Computed values

Fe₅Co₂Ni [I4/mmm], neutral iron monovacancy (VFe) (next to 8 Fe), 32-atom host supercell
functional: PBEsol+DMFT
largest long-lived d-shell local moment in the paramagnetic state: 2.471 μB
max. d-shell μ_inst: 2.724 μB

Ru₂FeSi [Fm-3m]
functional: r2SCAN meta-GGA
⟨V_Bader⟩(Ru): 15.3 Å³
⟨V_Bader⟩(Fe): 9.3 Å³
⟨V_Bader⟩(Si): 10.7 Å³

KHgS [C2/m], (001) surface plane, 14.2 Å slab
functional: r2SCAN meta-GGA
average nearest-neighbor distance: 2.840 Å
film thickness (nucleus to nucleus): 11.62 Å
min. internuclear distance: 2.677 Å

Sr2GeSe4 [P21/m]
functional: r2SCAN meta-GGA
volume: 28.8 Å³ per atom
measured: Sr2GeSe4 (Ama2): volume = 28.70 Å³/atom (diffraction)

Sr₂CuO₂Cl [R-3m]
functional: r2SCAN meta-GGA
Sr-projected mean phonon frequency: 132 cm⁻¹
Cu-projected mean phonon frequency: 170 cm⁻¹
O-projected mean phonon frequency: 400 cm⁻¹
Cl-projected mean phonon frequency: 141 cm⁻¹

TiMn₂Co₅ [I4/mmm]
functional: r2SCAN meta-GGA
main component Vzz of the EFG tensor at Ti: -0.17 ×10²¹ V/m²
quadrupole asymmetry parameter for titanium: 0.00
unsigned quadrupole coupling constant (QCC) of Ti: 1.03 MHz
highest-frequency Ti NQR line: 0.222 MHz
main component Vzz of the EFG tensor at Mn: 0.83 ×10²¹ V/m²
quadrupole asymmetry parameter for manganese: 0.00

LaZnGa2 [P4/mmm]
functional: DFT (PBEsol)
volume: 21.1 Å³ per atom

RbTl₂TiBr₆ [P-1]
functional: r²SCAN+U+rVV10
average Bader charge of Rb: 0.85 e
average Bader charge of Tl: 0.71 e
average Bader charge of Ti: 1.82 e
average Bader charge of Br: -0.68 e

In₂Te₂Se [Cc], at 600 kelvin
functional: r²SCAN+rVV10
frequency at which the normalised accumulated lattice thermal conductivity reaches 50%: 22 cm⁻¹
frequency at which the normalised accumulated lattice thermal conductivity reaches 90%: 42 cm⁻¹

CrTiO3 [P1]
functional: r²SCAN+U and HSE06
εs: 14.3

LaHfNi₄Al₂ [P-6m2]
functional: r2SCAN meta-GGA
average interband ε₂ between 800 and 2500 nm: 31

LaSn₃(110)/InGaP₂(100) [zincblende (110)] interface
functional: r²SCAN+rVV10
remark: this method failed a lab check: work of separation
work of separation (WoS): 1.14 J/m²

Li₃Cu(CO₃)(PO₄) [P2₁/m]
functional: r²SCAN+U
heat of formation: -2.08 eV per atom

BaTe₂(112)/ZnSe(110) interface
functional: r²SCAN+rVV10
work of separation (WoS): 0.56 J/m²
shortest nearest-neighbor distance across the interface: 2.67 Å
interface dipole potential: -1.03 eV

Ni2PtF8 [C2/m], (110) surface, 10.8 Å film
functional: r²SCAN+rVV10
remark: not the ground state; doubtful: it includes the strain energy of another functional's geometry
surface energy σ: 1.23 J/m²

Ca2Au3InGa4 [P-4m2], Tl substituting for In, 1 in 4
functional: DFT (PBEsol)
DOS within ~0.4 eV of EF: 0.382 states/eV per atom

a-Si-Ca-La-O (cation ratio Si:Ca:La = 61:20:19)
functional: r²SCAN+rVV10
remark: a learned potential made the glass
optical relative permittivity ε_opt: 2.80
ε(0): 9.45

Ba₁₂Cl₅F₁₉ [P-62m], (10-10) surface plane, outermost layer Cl, subsurface Ba, from the bulk band edges
functional: r2SCAN meta-GGA
conduction band minimum below the vacuum level: 0.38 eV

CaCdBi [I4/mmm]
functional: r2SCAN meta-GGA
ρ_calc: 7.035 g/cm3
average nearest-neighbor distance: 3.213 Å
unit-cell parameter a: 4.528 Å
length of lattice vector c: 16.65 Å
average nearest-neighbor distance at the 12-coordinate Cd site: 3.327 Å

KLiMgS₂ [C2/m]
functional: r2SCAN meta-GGA
electron occupation of the 3p subshell per potassium atom: 6.0
mean energy of the filled potassium 3p states measured from the valence band edge: -12.82 eV
electron occupation of the 3p subshell per sulfur atom: 5.4
mean energy of the filled sulfur 3p states measured from the valence band edge: -1.04 eV

Sc2MgZrN [P4/mmm]
functional: r2SCAN meta-GGA
unsigned quadrupole coupling constant (QCC) of Mg: 0.727 MHz
highest-frequency Mg NQR line: 0.218 MHz
main component Vzz of the EFG tensor at Zr: -15.4 ×10²¹ V/m²
quadrupole asymmetry parameter for zirconium: 0.00
unsigned quadrupole coupling constant (QCC) of Zr: 65.4 MHz
highest-frequency Zr NQR line: 19.6 MHz

NaCl-type gadolinium monotelluride, (111) surface plane, outermost layer half a plane of Gd, subsurface Te
functional: r²SCAN+rVV10
outward relaxation of surface Gd atoms relative to the slab center: -0.32 Å

NaSrIrH₆ [F-43m]
functional: r2SCAN meta-GGA
main component Vzz of the EFG tensor at Na: 0.00 ×10²¹ V/m²
main component Vzz of the EFG tensor at Sr: 0.00 ×10²¹ V/m²
main component Vzz of the EFG tensor at Ir: 0.00 ×10²¹ V/m²
main component Vzz of the EFG tensor at H: 1.17 ×10²¹ V/m²
quadrupole asymmetry parameter for hydrogen: 0.17
unsigned quadrupole coupling constant (QCC) of H: 0.081 MHz

Tb₂Ni₂In [Cmmm], (010) surface plane, outermost layer half a plane of In, subsurface Tb
functional: r2SCAN meta-GGA
mean of the two principal surface stresses (tension positive): 0.3 N/m